Computed values

We ran r2SCAN+rVV10 on Rb2Se2 [#189] and found that its volume per atom is 38.1 Å³/atom.
We ran DFT-PBEsol on Zn3CdBe3Te7 [#160] and found that its ΔHf is -0.33 eV atom⁻¹.
When Co on Hf's site in Ca6HfO8 [Fm-3m] is calculated with r2SCAN with HSE06 band edges (remark: further charges may be stable), the trap level Et − Ev (+2/+1) is 0.35 eV, the trap depth Ec − Et (+2/+1) is 5.49 eV, the trap level Et − Ev (+1/0) is 1.24 eV, the trap depth Ec − Et (+1/0) is 4.61 eV, the trap level Et − Ev (0/-1) is 2.57 eV and the trap depth Ec − Et (0/-1) is 3.28 eV.
We ran DFT (r2SCAN) on Ni6Ca2BP [#166] and found that its average Bader volume of Ca is 12.8 Å^3, its average Bader volume of Ni is 14.2 Å^3, its average Bader volume of B is 8.6 Å^3 and its average Bader volume of P is 17.2 Å^3.
We ran DFT (r2SCAN) on RuRa3NaO6 [#167] and found that its effective mass of electrons in the (001) plane is 19 mₑ and its conduction-band effective mass along c is 20 mₑ.
When AuRuSc2 [#225] (keeping the Sc2RuPd lattice) is calculated with hybrid DFT (HSE06), the calculated energy band gap is 0.00 eV.
We ran HSE12s on rutile GeO2 (shear strain of +1.5% between the [001] and [110] directions) and found that its calculated direct gap Eg,dir is 4.659 eV, its E_strain is 1.088 meV/atom and its τ is 2.559 GPa. In the lab, unstrained GeO2 (rutile, P42/mnm) shows an optical gap of 5.35 eV (direct-allowed transition).
When SnVS3 [Pnma] is calculated with r2SCAN+rVV10, the C11 is 55.2 GPa, the C12 is 24.5 GPa, the C13 is 28.9 GPa, the C22 is 114 GPa, the C23 is 21.1 GPa and the C33 is 58.0 GPa.
When CuIr3Y2Si4 [#115] is calculated with DFT (r2SCAN), the Si 3p orbital occupancy per atom is 2.9 and the Si 3p-band center vs. EF (occupied states) is -4.08 eV.
When Si7Se2 [#119] is calculated with hybrid DFT (HSE06), the calculated minimum direct energy gap is 0.80 eV and the calculated band-gap energy (incl. SOC) is 0.77 eV.
We ran DFT (r2SCAN) on MgNaF3 [#62] and found that its average electron effective mass is 0.55 mₑ.
When a native oxygen interstitial (O(i)) in SrBa2TeO6 [#148] is calculated with r2SCAN with HSE06 band edges, the emission FWHM at room temperature for hole capture in charge state -2 is 0.58 eV.
When Al5PtPdCa [#44] is calculated with DFT (r2SCAN), the EFG Vzz (Ca) is 3.42 ×10²¹ V/m², the ηQ(Ca) is 0.24, the Ca quadrupolar coupling constant CQ (absolute value) is 3.37 MHz, the highest Ca NQR frequency is 0.719 MHz, the EFG Vzz (Pd) is -1.52 ×10²¹ V/m² and the ηQ(Pd) is 0.93.
When CuAgLiF6 [#15] is calculated with r2SCAN shifted to the HSE06 gap, the b-axis refractive index at 589 nm is 2.07, the refractive index at 589 nm for light polarized at 38° to a is 2.13 and the refractive index n for 589 nm light polarised at 37° to the c axis is 2.32.
When Ni3Tm2Si5 [#72] is calculated with DFT (r2SCAN), the CIELAB lightness L* is 75, the color coordinate a* is 1, the colour coordinate b* is 0.00 and the C* (CIELAB color) is 1.
When h-GaTe is calculated with hybrid DFT (HSE06), the calculated minimum direct energy gap is 1.48 eV, the calculated band-gap energy (incl. SOC) is 0.78 eV and the calculated smallest direct gap including spin–orbit coupling (SOC) is 1.38 eV. Experimentally, GaTe (P63/mmc) has a smallest direct gap of 1.45 eV (film, optical transmission).
When the (011) facet of Sc3CS2 [#71] (a half-occupied layer of S termination above Sc) is calculated with DFT (r2SCAN), the average surface energy of the two slab faces is 1.25 J/m2 and the mean tensile surface stress averaged over in-plane directions is 1.1 N/m.
We ran DFT-PBEsol on Al7P3As3Sb [#160] and found that its volume per atom is 22.6 Å³/atom.
When CuAgAu [#44] is calculated with r2SCAN+D3(BJ)-ATM, the average DOS within approximately ±0.2 eV of the Fermi level is 0.255 states/eV per atom, the avg. Fermi velocity vF is 11.62 10⁵ m/s, the directionally averaged bare plasma frequency is 8.329 eV and the directionally averaged resistivity–mean free path product is 8.795 10⁻¹⁶ Ω m².
We ran r2SCAN+U on ReMnPb2O6 [#12] and found that its Mn-projected spin moment magnitude from a calculation with spin-orbit coupling is 4.19 μB, its Re-projected spin moment magnitude from a calculation with spin-orbit coupling is 0.39 μB and its total ms (with SOC) is 4.03 μB per formula unit.
We ran DFT (r2SCAN) on YPd3In2 [Pnma] and found that its average Bader volume of Y is 15.4 Å^3, its average Bader volume of Pd is 20.6 Å^3 and its average Bader volume of In is 18.7 Å^3.
We ran r2SCAN+D4 on Li2Ge4S9 [#44] and found that its volume per atom is 21.8 Å³/atom.
When C8H20Br2CoO6 [#2] is calculated with r2SCAN+rVV10, the mean on-site force constant Φii of Co is 155 N/m, the mean on-site force constant Φii of H is 233 N/m, the mean on-site force constant Φii of C is 816 N/m, the mean on-site force constant Φii of O is 481 N/m and the mean on-site force constant Φii of Br is 53 N/m.
We ran r2SCAN with HSE06 band edges on an oxygen-on-fluorine antisite defect (O(F)) in Ba2YC2O6F3 [#60] (8d (0.09, 0.15, 0.58), at the defect's most favourable chemical potentials) and found that its defect formation energy at the valence band maximum (q = 0) is 1.83 eV and its defect formation energy at the valence band maximum (q = -1) is 3.94 eV.